DFT results

crystal	space group	method	remark	result	experimental value
Pt2Ag3	R-3m, #166	r²SCAN	-	convex hull distance ΔE_hull 1 meV atom⁻¹; cohesive energy of the solid 4.06 eV atom⁻¹; density of states at the Fermi level 0.37 per eV per atom; γ_bare 4.35 mJ/(mol K²); mass density 14.65 g/cc; ΔEf with SOC -0.055 eV atom⁻¹	-
ScRh2IrB	P4/mmm, #123	r²SCAN	-	convex hull distance ΔE_hull 18 meV atom⁻¹; cohesive energy of the solid 6.43 eV atom⁻¹; density of states at the Fermi level 0.59 per eV per atom; γ_bare 7.00 mJ/(mol K²); mass density 10.93 g/cc; ΔEf with SOC -0.773 eV atom⁻¹	-
Cr2CoC	Pnma, #62	r²SCAN	-	convex hull distance ΔE_hull 82 meV atom⁻¹; cohesive energy of the solid 4.75 eV atom⁻¹; density of states at the Fermi level 0.40 per eV per atom; γ_bare 3.72 mJ/(mol K²); mass density 7.26 g/cc	-
Ca6In3Al	P2_1/m, #11	r²SCAN	-	convex hull distance ΔE_hull 52 meV atom⁻¹; cohesive energy of the solid 2.74 eV atom⁻¹; density of states at the Fermi level 0.36 per eV per atom; γ_bare 8.5 mJ/(mol K²); mass density 3.43 g/cc	-
Y2PdPtAl4	Amm2, #38	r²SCAN	-	convex hull distance ΔE_hull 1 meV atom⁻¹; cohesive energy of the solid 5.01 eV atom⁻¹; density of states at the Fermi level 0.35 per eV per atom; γ_bare 6.64 mJ/(mol K²); mass density 6.41 g/cc; ΔEf with SOC -0.955 eV atom⁻¹	-
KMo3S3	P6_3/m, #176	r2SCAN+rVV10	-	convex hull distance ΔE_hull 0.0 meV atom⁻¹; cohesive energy of the solid 4.96 eV atom⁻¹; density of states at the Fermi level 0.007 per eV per atom; γ_bare 0.112 mJ/(mol K²); mass density 4.85 g/cc	-
Rb4Np3O10	I4/mmm, #139	r2SCAN+U	-	convex hull distance ΔE_hull 39 meV atom⁻¹; density of states at the Fermi level 0.09 per eV per atom; γ_bare 3.6 mJ/(mol K²); mass density 6.85 g/cc; D(EF) with spin-orbit interaction 0.10 per eV per atom	-
Ba2UNbO6	C2/m, #12	r2SCAN+U	-	convex hull distance ΔE_hull 51 meV atom⁻¹; density of states at the Fermi level 0.27 per eV per atom; γ_bare 6.3 mJ/(mol K²); mass density 7.45 g/cc; D(EF) with spin-orbit interaction 0.27 per eV per atom	-
TiCo3P2	C2/m, #12	r²SCAN	-	convex hull distance ΔE_hull 87 meV atom⁻¹; cohesive energy of the solid 4.98 eV atom⁻¹; density of states at the Fermi level 0.34 per eV per atom; γ_bare 4.86 mJ/(mol K²); mass density 6.88 g/cc	-
La3Mg2Al	P-3m1, #164	r²SCAN	-	convex hull distance ΔE_hull 25 meV atom⁻¹; cohesive energy of the solid 3.35 eV atom⁻¹; density of states at the Fermi level 0.98 per eV per atom; γ_bare 13.92 mJ/(mol K²); mass density 4.55 g/cc	-
Sc10In3Sb3	P-62m	r²SCAN	-	convex hull distance ΔE_hull 0.0 meV atom⁻¹; cohesive energy of the solid 4.18 eV atom⁻¹; density of states at the Fermi level 0.51 per eV per atom; γ_bare 19.4 mJ/(mol K²); mass density 5.15 g/cc; ΔEf with SOC -0.737 eV atom⁻¹	-
TiPd2Au4	C2/m	r²SCAN	-	convex hull distance ΔE_hull 0.0 meV atom⁻¹; cohesive energy of the solid 4.14 eV atom⁻¹; density of states at the Fermi level 0.49 per eV per atom; γ_bare 8.05 mJ/(mol K²); mass density 15.22 g/cc; ΔEf with SOC -0.355 eV atom⁻¹	-
ZrV2Pd4As4	Pm	r²SCAN	-	convex hull distance ΔE_hull 68 meV atom⁻¹; cohesive energy of the solid 4.50 eV atom⁻¹; density of states at the Fermi level 0.47 per eV per atom; γ_bare 12.2 mJ/(mol K²); mass density 8.17 g/cc	-
Hf2FeRh	P4/mmm	r²SCAN	-	convex hull distance ΔE_hull 40 meV atom⁻¹; cohesive energy of the solid 6.24 eV atom⁻¹; density of states at the Fermi level 0.52 per eV per atom; γ_bare 4.84 mJ/(mol K²); mass density 12.94 g/cc; ΔEf with SOC -0.542 eV atom⁻¹	-
TiNbVSn	F-43m, #216	r²SCAN	-	convex hull distance ΔE_hull 42 meV atom⁻¹; cohesive energy of the solid 5.03 eV atom⁻¹; density of states at the Fermi level 0.08 per eV per atom; γ_bare 0.72 mJ/(mol K²); mass density 7.44 g/cc; ΔEf with SOC -0.263 eV atom⁻¹	-
Y5Pd2Ga4	Pbam	r²SCAN	-	convex hull distance ΔE_hull 68 meV atom⁻¹; cohesive energy of the solid 4.42 eV atom⁻¹; density of states at the Fermi level 0.56 per eV per atom; γ_bare 14.4 mJ/(mol K²); mass density 6.42 g/cc	-
La2Ni3IrP4	P-4m2	r²SCAN	-	convex hull distance ΔE_hull 64 meV atom⁻¹; cohesive energy of the solid 5.30 eV atom⁻¹; density of states at the Fermi level 0.29 per eV per atom; γ_bare 6.9 mJ/(mol K²); mass density 8.06 g/cc; ΔEf with SOC -1.045 eV atom⁻¹	-
Y2Pd4Al3	Cmce, #64	r²SCAN	-	convex hull distance ΔE_hull 6 meV atom⁻¹; cohesive energy of the solid 4.88 eV atom⁻¹; density of states at the Fermi level 0.49 per eV per atom; γ_bare 10.44 mJ/(mol K²); mass density 7.06 g/cc	-
Cr2Co21B6	Fm-3m, #225	r²SCAN	-	convex hull distance ΔE_hull 60 meV atom⁻¹; cohesive energy of the solid 5.02 eV atom⁻¹; density of states at the Fermi level 0.93 per eV per atom; γ_bare 63.8 mJ/(mol K²); mass density 8.33 g/cc	-
Ti8S3	C2/m, #12	r²SCAN	-	convex hull distance ΔE_hull 9 meV atom⁻¹; cohesive energy of the solid 5.20 eV atom⁻¹; density of states at the Fermi level 0.74 per eV per atom; γ_bare 19.2 mJ/(mol K²); mass density 4.77 g/cc	-
Ca2Pt2Sb	C2/c, #15	r²SCAN	-	convex hull distance ΔE_hull 22 meV atom⁻¹; cohesive energy of the solid 4.69 eV atom⁻¹; density of states at the Fermi level 0.39 per eV per atom; γ_bare 4.60 mJ/(mol K²); mass density 8.82 g/cc; ΔEf with SOC -1.040 eV atom⁻¹	-
MoCr4Al	F-43m, #216	r²SCAN	-	convex hull distance ΔE_hull 246 meV atom⁻¹; cohesive energy of the solid 3.74 eV atom⁻¹; density of states at the Fermi level 0.55 per eV per atom; γ_bare 7.74 mJ/(mol K²); mass density 7.23 g/cc	-
Y2Pt4AlSn3	P-4m2	r²SCAN	-	convex hull distance ΔE_hull 139 meV atom⁻¹; cohesive energy of the solid 5.35 eV atom⁻¹; density of states at the Fermi level 0.50 per eV per atom; γ_bare 11.7 mJ/(mol K²); mass density 10.68 g/cc; ΔEf with SOC -0.893 eV atom⁻¹	-
Sr5PtAg2	C2/c, #15	r²SCAN	-	convex hull distance ΔE_hull 40 meV atom⁻¹; cohesive energy of the solid 2.94 eV atom⁻¹; density of states at the Fermi level 0.55 per eV per atom; γ_bare 10.40 mJ/(mol K²); mass density 4.85 g/cc; ΔEf with SOC -0.370 eV atom⁻¹	-
SnVS2	R-3m, #166	r²SCAN	-	convex hull distance ΔE_hull 104 meV atom⁻¹; cohesive energy of the solid 4.28 eV atom⁻¹; density of states at the Fermi level 0.49 per eV per atom; γ_bare 4.64 mJ/(mol K²); mass density 4.70 g/cc; ΔEf with SOC -0.816 eV atom⁻¹	-
B2 uranium arsenide (UAs)	-	r²SCAN	-	convex hull distance ΔE_hull 259 meV atom⁻¹; cohesive energy of the solid 5.11 eV atom⁻¹; density of states at the Fermi level 0.22 per eV per atom; γ_bare 1.02 mJ/(mol K²); mass density 11.71 g/cc; ΔEf with SOC -0.940 eV atom⁻¹	UAs (Fm-3m): cohesive energy 1046 kJ/mol (heats of formation), Sommerfeld coefficient 53.2 mJ/(mol K²), formation enthalpy -234.3 kJ/mol (298.15 K, National Bureau of Standards selected thermochemical value); UAs (face-centred cubic, Fm-3m): density 10.77 g/cm³
HoIrGe	Pnma, #62	r²SCAN	4f levels left out	convex hull distance ΔE_hull 0.0 meV atom⁻¹; density of states at the Fermi level 0.31 per eV per atom; γ_bare 2.19 mJ/(mol K²); mass density 12.96 g/cc; ΔEf with SOC -1.045 eV atom⁻¹	-
ScIrPt2	P4/mmm, #123	r²SCAN	-	convex hull distance ΔE_hull 34 meV atom⁻¹; cohesive energy of the solid 6.56 eV atom⁻¹; density of states at the Fermi level 0.65 per eV per atom; γ_bare 6.12 mJ/(mol K²); mass density 16.86 g/cc; ΔEf with SOC -0.912 eV atom⁻¹	-
ZrTiSb	I4/mmm, #139	r²SCAN	-	convex hull distance ΔE_hull 0.0 meV atom⁻¹; cohesive energy of the solid 5.04 eV atom⁻¹; density of states at the Fermi level 0.43 per eV per atom; γ_bare 3.06 mJ/(mol K²); mass density 6.99 g/cc; ΔEf with SOC -0.729 eV atom⁻¹	-
Sc2WFe5B2	P4/mbm, #127	r²SCAN	-	convex hull distance ΔE_hull 198 meV atom⁻¹; cohesive energy of the solid 5.30 eV atom⁻¹; density of states at the Fermi level 0.81 per eV per atom; γ_bare 19.1 mJ/(mol K²); mass density 7.80 g/cc; ΔEf with SOC -0.125 eV atom⁻¹	-
IrIn3	P4_2/mnm, #136	r²SCAN	-	convex hull distance ΔE_hull 0.0 meV atom⁻¹; cohesive energy of the solid 3.85 eV atom⁻¹; density of states at the Fermi level 0.19 per eV per atom; γ_bare 1.80 mJ/(mol K²); mass density 9.91 g/cc; ΔEf with SOC -0.256 eV atom⁻¹	-
HoCo4B4	P4_2/nmc, #137	r²SCAN	-	convex hull distance ΔE_hull 8 meV atom⁻¹; density of states at the Fermi level 0.35 per eV per atom; γ_bare 7.47 mJ/(mol K²); mass density 8.60 g/cc; total magnetization excluding 4f moments 0.00 μB per formula unit	-